1. tetragonal BaCoZn2Ga intermetallic [P4/mmm]: DFT-r2SCAN energy above hull 95 meV/atom, cohesive energy 2.72 eV/atom, states at Fermi level 0.28 per eV per atom, unenhanced Sommerfeld coefficient 3.35 mJ/(mol K²), density 6.28 g/cm³
2. tetragonal LaPd2SnAs (lanthanum palladium tin arsenide) [P4/nmm]: DFT-r2SCAN energy above hull 124 meV/atom, cohesive energy 4.58 eV/atom, states at Fermi level 0.57 per eV per atom, unenhanced Sommerfeld coefficient 6.75 mJ/(mol K²), density 8.44 g/cm³, formation energy with spin-orbit coupling -0.925 eV/atom
3. tetragonal LaCuSiTe4 [P4/nbm]: PET-MAD, harmonic, at constant volume, on a structure that the potential relaxed and DFT didn't harmonic heat capacity at 298 K by a learned potential 166.6 J/(mol K)
4. NbAuGaAl [Pmmm]: DFT-r2SCAN energy above hull 35 meV/atom, cohesive energy 4.45 eV/atom, states at Fermi level 0.22 per eV per atom, unenhanced Sommerfeld coefficient 2.08 mJ/(mol K²), density 9.94 g/cm³, formation energy with spin-orbit coupling -0.396 eV/atom
5. monoclinic BaCa3Au2 intermetallic [C2/m]: DFT-r2SCAN energy above hull 65 meV/atom, cohesive energy 3.09 eV/atom, states at Fermi level 0.71 per eV per atom, unenhanced Sommerfeld coefficient 9.96 mJ/(mol K²), density 5.32 g/cm³, formation energy with spin-orbit coupling -0.573 eV/atom
6. orthorhombic Sc3OsC3 (scandium osmium carbide) [Cmcm]: DFT-r2SCAN energy above hull 7 meV/atom, cohesive energy 6.72 eV/atom, states at Fermi level 0.53 per eV per atom, unenhanced Sommerfeld coefficient 8.82 mJ/(mol K²), density 6.30 g/cm³, formation energy with spin-orbit coupling -0.571 eV/atom
7. orthorhombic RhPdGe2 (rhodium palladium germanide) [Pmc2_1]: DFT-r2SCAN energy above hull 0.0 meV/atom, cohesive energy 4.84 eV/atom, states at Fermi level 0.30 per eV per atom, unenhanced Sommerfeld coefficient 2.84 mJ/(mol K²), density 9.44 g/cm³
8. tetragonal In2Se5 (indium selenide) [I4/m]: r²SCAN+rVV10 isochoric heat capacity (50 K) 73.5 J/(mol K), isochoric heat capacity (100 K) 128.8 J/(mol K), isochoric heat capacity (200 K) 160.3 J/(mol K), isochoric heat capacity (298 K) 168.0 J/(mol K), isochoric heat capacity (600 K) 172.9 J/(mol K), isochoric heat capacity (1000 K) 174.3 J/(mol K)
9. DyHg3 [P63/mmc]: DFT-r2SCAN (remark: 4f levels left out) energy above hull 0.0 meV/atom, states at Fermi level 0.45 per eV per atom, unenhanced Sommerfeld coefficient 4.24 mJ/(mol K²), density 13.7 g/cm³, formation energy with spin-orbit coupling -0.452 eV/atom
10. orthorhombic Mg3IrAg intermetallic [Cmcm]: DFT-r2SCAN energy above hull 47 meV/atom, cohesive energy 3.28 eV/atom, states at Fermi level 0.34 per eV per atom, unenhanced Sommerfeld coefficient 4.05 mJ/(mol K²), density 7.25 g/cm³, formation energy with spin-orbit coupling -0.246 eV/atom
11. tetragonal MgFeRh2C (magnesium iron rhodium carbide) [P4/mmm]: DFT-r2SCAN energy above hull 147 meV/atom, cohesive energy 5.16 eV/atom, states at Fermi level 0.83 per eV per atom, unenhanced Sommerfeld coefficient 9.80 mJ/(mol K²), density 7.78 g/cm³
12. glassy 57.1HfO2-25.4SiO2-5.8Al2O3-11.6MgO (mol%): r²SCAN+rVV10 (remark: a learned potential made the glass) vibrational entropy at 300 K 2.14 k_B per atom, zero-point energy 79.6 meV/atom
13. rhombohedral MgSiO3 [R32]: r²SCAN, harmonic, at constant volume harmonic heat capacity at 298 K by r2SCAN 78.5 J/(mol K); vs measured: MgSiO3 (enstatite, Pbca): heat capacity 81.38 J/(mol K) (298 K)
14. melt-quenched amorphous Co71B22Zr7: DFT-r2SCAN (remark: a learned potential made the glass) vibrational entropy at 300 K 3.03 k_B per atom, zero-point energy 49.6 meV/atom
15. trigonal Y3Bi2S (yttrium bismuth sulfide) [P-3m1]: r²SCAN+rVV10 energy above hull 68 meV/atom, cohesive energy 5.00 eV/atom, states at Fermi level 0.30 per eV per atom, unenhanced Sommerfeld coefficient 4.20 mJ/(mol K²), density 7.22 g/cm³, formation energy with spin-orbit coupling -1.449 eV/atom
16. Mn3Si [Pmm2]: DFT-r2SCAN energy above hull 121 meV/atom, cohesive energy 3.75 eV/atom, states at Fermi level 0.64 per eV per atom, unenhanced Sommerfeld coefficient 6.08 mJ/(mol K²), density 6.18 g/cm³; vs measured: Mn3Si (Fm-3m): Sommerfeld coefficient 68.8 mJ/(mol K²) (roughly, at low temperatures, from the heat capacity, on a polycrystal); Mn3Si (cubic, Fm-3m): density 6.6 g/cm³